According to PET-OMAD-S (machine-learned potential), tetragonal ordered Al0.75Ga0.25N [No. 115] has a lowest optical phonon at the zone centre (negative if imaginary) of 176.8 cm⁻¹, a mean linear thermal expansion coefficient at 300 K of 3.447 10⁻⁶/K, a mean Grüneisen parameter at 300 K of 0.793, a heat capacity at constant pressure at 300 K of 32.18 J/(mol K) and an entropy at 298.15 K of 24.24 J/(mol K). According to PET-OMAD-S (machine-learned potential), In3As2Sb [I-4m2] has a lowest optical phonon at the zone centre (negative if imaginary) of 40.75 cm⁻¹, a mean linear thermal expansion coefficient at 300 K of 5.710 10⁻⁶/K, a mean Grüneisen parameter at 300 K of 0.623, a heat capacity at constant pressure at 300 K of 144.18 J/(mol K) and an entropy at 298.15 K of 248.10 J/(mol K). At the a learned potential, harmonic, at constant volume, on a structure that the potential relaxed and DFT didn't level, orthorhombic LiBF4 [No. 20] shows a harmonic heat capacity at 298 K by a learned potential of 100.2 J/(mol K). According to LDA, wurtzite BP (P = 16 GPa) has a lowest optical phonon at the zone centre (negative if imaginary) of 205.5 cm⁻¹, a mean linear thermal expansion coefficient at 300 K of 1.669 10⁻⁶/K, a thermal expansion coefficient across the c axis at 300 K of 1.603 10⁻⁶/K, a thermal expansion coefficient along the c axis at 300 K of 1.801 10⁻⁶/K, a mean Grüneisen parameter at 300 K of 0.544 and a heat capacity at constant pressure at 300 K of 27.16 J/(mol K). As measured, BP (F-43m) at ambient pressure has a linear thermal expansion coefficient of 2.9 10⁻⁶/K (293 K). As measured, BP (zinc blende, F-43m) at ambient pressure has a linear thermal expansion coefficient of 3.2 10⁻⁶/K (300 K, single-crystal XRD plus neutron powder diffraction). As measured, BP (zincblende, F-43m) at ambient pressure has a heat capacity of 30.25 J/(mol K) (298.15 K). According to PBEsol, quasi-harmonic to first order, at constant pressure, with the electrons' part, if any, BaTaNbO6 [P-3] has a heat capacity at constant pressure at 300 K by PBEsol of 173.7 J/(mol K). According to PBEsol, quasi-harmonic to first order, at constant pressure, with the electrons' part, if any, Th3Sb4 [I-43d] has a heat capacity at constant pressure at 300 K by PBEsol of 173.6 J/(mol K). According to PET-OMAD-S (machine-learned potential), B2 PdCu [Pm-3m] has a mean linear thermal expansion coefficient at 300 K of 14.10 10⁻⁶/K, a mean Grüneisen parameter at 300 K of 2.345, a heat capacity at constant pressure at 300 K of 48.76 J/(mol K) and an entropy at 298.15 K of 69.38 J/(mol K). According to r2SCAN, harmonic, LiCa2In [Fm-3m] has a ratio of the lowest phonon gap's upper edge to its lower (1 if there is no gap) by r2SCAN of 1.09, a zero-point energy by r2SCAN of 26.7 meV per atom and a vibrational entropy at 298 K by r2SCAN of 151.2 J/(mol K). According to PBEsol, rocksalt SrSe [No. 225] has a mean linear thermal expansion coefficient at 300 K of 14.41 10⁻⁶/K, a mean Grüneisen parameter at 300 K of 1.456, a heat capacity at constant pressure at 300 K of 49.42 J/(mol K) and an entropy at 298.15 K of 81.22 J/(mol K). According to LDA, cubic AlSb [No. 216] (P = 6 GPa) has a heat capacity at constant pressure at 300 K of 44.48 J/(mol K) and an entropy at 298.15 K of 64.62 J/(mol K). As measured, AlSb (F-43m) at ambient pressure has a heat capacity of 10.92 cal/(mol K) (273.15 K) and a standard entropy of 15.53 cal/(mol K) (298 K). According to a learned potential, harmonic, at constant volume, on a structure that the potential relaxed and DFT didn't, trigonal Li2MgAu3 [No. 164] (element: Au) has a harmonic heat capacity at 298 K by a learned potential of 135.0 J/(mol K). According to PET-OMAD-S (machine-learned potential), MgAgAs-type LuAuSn has a lowest optical phonon at the zone centre (negative if imaginary) of 126.5 cm⁻¹, a mean linear thermal expansion coefficient at 300 K of 13.26 10⁻⁶/K, a mean Grüneisen parameter at 300 K of 2.111, a heat capacity at constant pressure at 300 K of 74.91 J/(mol K) and an entropy at 298.15 K of 132.03 J/(mol K). According to PBEsol, harmonic, at constant volume, orthorhombic RbAlGe2O6 [No. 63] has a harmonic heat capacity at 298 K by PBEsol of 180 J/(mol K). According to r2SCAN, harmonic, LaCu2In [Fm-3m] has a ratio of the lowest phonon gap's upper edge to its lower (1 if there is no gap) by r2SCAN of 1.24, a zero-point energy by r2SCAN of 17.9 meV per atom and a vibrational entropy at 298 K by r2SCAN of 186.4 J/(mol K). At the PBEsol level, cubic PtBiSe [No. 198] shows a lowest optical phonon at the zone centre (negative if imaginary) of 49.28 cm⁻¹, a heat capacity at constant pressure at 300 K of 74.28 J/(mol K) and an entropy at 298.15 K of 127.86 J/(mol K). At the r2SCAN+rVV10, harmonic, at constant volume level, monoclinic BaSb2 [No. 11] shows a harmonic heat capacity at 298 K by r2SCAN of 73.5 J/(mol K).